Calculated properties

At the HSE06 level, Y2(CO3)2(C2O4)·2H2O (#63) shows a calculated smallest direct band-gap energy Eg,dir of 5.41 eV and a calculated SOC-corrected band gap of 5.41 eV.

At the r2SCAN level, La2Ir3ZnGa4 (#115) (remark: metallic, and in good metals electrons carry most of the heat) shows a B/G ratio of 6.01, a speed of longitudinal sound waves of 3.83 km/s, a S-wave velocity VS of 1.41 km/s, an average speed of sound of 1.61 km/s, a TD of 179 K and a minimum lattice thermal conductivity of 0.52 W/mK.

According to r2SCAN, GdSc15O24 (#1) (remark: the magnetic order is undecided) has a net magnetization of 0.17 μ_B/atom.

At the HSE06 level, the K_{i} defect in KH (potassium hydride) (#225) shows a donor level (+/0) above Ev of 4.36 eV and a donor level (+/0) below Ec of 0.14 eV.

According to LDA, La4PTe3 (#65) (remark: doubtful: it includes the strain energy of another functional's geometry) has a formation energy per atom of -1.61 eV atom⁻¹.

At the HSE06 level, CaAg2 (P6/mmm) (remark: doubtful: it includes the strain energy of another functional's geometry) shows a formation energy per atom of -0.23 eV atom⁻¹. Measurements on CaAg2 (KHg2 type, Imma) find a formation enthalpy of -72.31 kJ/mol (solution calorimetry).

At the r²SCAN+U level, RbTl2V3F12 (#166) shows an electric field gradient Vzz at V of 6.95 ×10²¹ V/m², a V quadrupolar asymmetry parameter ηQ of 0.86, an abs(CQ) for V of 8.74 MHz and a highest V NQR frequency of 1.72 MHz.

At the r2SCAN level, Th(AsO4)F (#12) (remark: without LO-TO splitting) shows a maximum zone-center phonon frequency (no LO-TO splitting) of 911 1/cm.

According to LDA, Ga2TeSe (P-3m1) has a formation energy per atom of -0.39 eV atom⁻¹.

At the r2SCAN level, Ba3Lu2O7 (I4/mmm) shows a net magnetization of 0.17 μ_B/atom.

According to r²SCAN+rVV10, Ga2SeS (P63mc) has a net magnetization of 0.00 μ_B/atom.

According to r2SCAN, Tl2CuMnS4 (#70) has a first-neighbor distance r(Mn–S) of 2.12 Å, a first-neighbor distance r(Cu–S) of 2.29 Å and a first-neighbor distance r(Tl–S) of 3.19 Å.

At the r²SCAN with HSE06's shift level, amorphous As35Ge30Se35 (remark: a learned potential made the glass; this method failed a lab check: Tauc gap, between like materials) shows a calculated Tauc bandgap Eg of 0.832 eV.

At the r2SCAN level, a neutral Si vacancy (site 2 of 3) in Sr3La3Si4 (C2) (30-atom cell, from the pure elements) shows an E_form of 1.95 eV.

At the r²SCAN+U level, ZnFe(CO3)2 (#2) shows an elastic constant C11 of 266 GPa, an elastic constant C12 of 109 GPa, an elastic constant C13 of 82.8 GPa, an elastic constant C22 of 246 GPa, an elastic constant C23 of 83.2 GPa and an elastic constant C33 of 154 GPa.

At the r²SCAN + SOC level, WFe5 (#123) shows a spin magnetization of 1.85 T.